DFT results

r2SCAN run on NbWMo4 [P3m1] finished: lattice constant a = 4.496 Å, lattice constant c = 5.490 Å, density = 11.41 g/cm³, mean distance to the nearest neighbour = 2.735 Å
PBEsol run on ThCr2Si2-type NpCo2Si2, Al at the Si position (Al_Si), 1 of 10 replaced (remark: not the ground state) finished: lattice constant a = 3.820 Å, lattice constant c = 9.740 Å, mean distance from the doped site to its 5 nearest neighbours = 2.355 Å, change in volume per atom = 0.977 %
r2SCAN run on Ti3Cu4In [P4/mmm] finished: lattice constant a = 4.236 Å, lattice constant c = 6.556 Å
PBE+D3 run on AlB2-type CrB2 [P6/mmm] finished: lattice constant a = 2.932 Å, lattice constant c = 3.010 Å [observed: a = 2.969, c = 3.066 Å (θ, AlB2 type)]
AM05 run on Cu3Mg(OH)6Cl2 [P-3m1] finished: lattice constant a = 6.236 Å, lattice constant c = 5.760 Å [observed: a = 6.273, c = 5.747 Å (293 K, diffraction)]
r2SCAN run on CaMgAu2Sn [F222] finished: lattice constant a = 6.121 Å, lattice constant b = 6.118 Å, lattice constant c = 12.27 Å, density = 8.341 g/cm³, mean distance to the nearest neighbour = 2.849 Å, mean distance from Ca to its 16 nearest neighbours = 3.548 Å
r2SCAN run on Nb4CuSi [P4/mcc] finished: lattice constant a = 6.208 Å, lattice constant c = 5.031 Å
r2SCAN run on ZnGa2O4 [Imma] finished: lattice constant a = 5.811 Å, lattice constant b = 5.934 Å, lattice constant c = 8.328 Å, density = 6.218 g/cm³, mean distance to the nearest neighbour = 1.912 Å [observed: ZnGa2O4 (Fd-3m): density 6.1544 g/cm³]
HSE06 run on AgAu3Hg4S4 [P-1], -1.5% biaxial strain in the (100) plane finished: lattice constant a = 6.670 Å, lattice constant b = 6.938 Å, lattice constant c = 7.479 Å, density = 8.787 g/cm³, mean distance to the nearest neighbour = 2.355 Å, shortest distance from Hg to its first shell of neighbours = 2.431 Å
HSE06 run on Ga2Se3 [P61] finished: lattice constant a = 6.804 Å, lattice constant c = 19.09 Å, density = 4.898 g/cm³, mean distance to the nearest neighbour = 2.382 Å, shortest distance from Se to its first shell of neighbours = 2.337 Å, longest distance from Se to its first shell of neighbours = 2.476 Å
r2SCAN run on Fe6GaGe [P4/mmm], Si at the Ge position (Si_Ge), 1 of 4 replaced finished: lattice constant a = 3.640 Å, lattice constant c = 7.275 Å, mean distance from the doped site to its 12 nearest neighbours = 2.551 Å, change in volume per atom = -0.675 %
rVV10 run on C19H15NO6S4 [P-1], external pressure of 0.5 GPa (remark: doubtful) finished: lattice constant a = 8.407 Å [observed: C19H15NO6S4 (P-1): a = 8.796, b = 9.291, c = 13.986 Å (single crystal, 300 K, single-crystal X-ray diffraction, on the paper's own axes)]
r2SCAN run on Sr2Au2Bi [P4/mbm], Pt at the Au position (Pt_Au), 1 of 12 replaced finished: lattice constant a = 8.171 Å, lattice constant c = 4.276 Å, mean distance from the doped site to its nearest neighbour = 2.786 Å, change in volume per atom = -0.421 %
r2SCAN run on Ba2V3O9 [P21], +1.5% uniaxial strain along [001] finished: lattice constant a = 8.388 Å, lattice constant b = 5.846 Å, lattice constant c = 9.493 Å, density = 4.502 g/cm³, mean distance to the nearest neighbour = 1.837 Å, shortest distance from V to its first shell of neighbours = 1.651 Å [observed: Ba2V3O9 (P21): a = 8.117, b = 5.97, c = 9.29 Å (single crystal, single-crystal diffraction, on the paper's own axes)]
HSE06 run on SiO2 [P6322], -1% uniaxial strain along [1-100] finished: lattice constant a = 5.051 Å, lattice constant c = 8.563 Å, density = 2.102 g/cm³, mean distance to the nearest neighbour = 1.604 Å, shortest distance from O to its first shell of neighbours = 1.601 Å, longest distance from O to its first shell of neighbours = 1.608 Å [observed: unstrained SiO2 (phase not stated): density 2.65 g/cm³ (crystalline); unstrained SiO2 (β-tridymite (intermediate), P6322): a = 5.01 Å]
r2SCAN run on CaY2HfP4 [P2/m] finished: lattice constant a = 6.788 Å, lattice constant b = 3.937 Å, lattice constant c = 6.877 Å, density = 4.972 g/cm³, mean distance to the nearest neighbour = 2.737 Å, mean distance from Hf to its 6 nearest neighbours = 2.698 Å